Simulation summary

Compound, Symmetry, Case, Theory, Result, experimental value
InBN2, "P-4m2, No. 115", -, r2SCAN, lattice constant a 2.934 angstrom; unit-cell edge length c 4.660 angstrom; D_calc 6.361 g/cm^3; average nearest-neighbor distance ⟨d_NN⟩ 1.784 angstrom; smallest first-neighbour distance of nitrogen 1.675 angstrom; longest N–neighbour distance in the first coordination sphere 1.675 angstrom, -
GeBi2Te4, R-3m, -1.5% uniaxial strain along [1-100], r2SCAN+rVV10, lattice constant a 4.288 angstrom; unit-cell edge length c 42.23 angstrom; D_calc 7.347 g/cm^3; average nearest-neighbor distance ⟨d_NN⟩ 3.013 angstrom; smallest first-neighbour distance of tellurium 2.981 angstrom; longest Te–neighbour distance in the first coordination sphere 3.257 angstrom, "unstrained GeBi2Te4 (R-3m): a = 4.328, c = 41.358 Å (powder XRD); unstrained GeBi2Te4 (hexagonal, R-3m): density = 7.54 g/cm³ (experimental density)"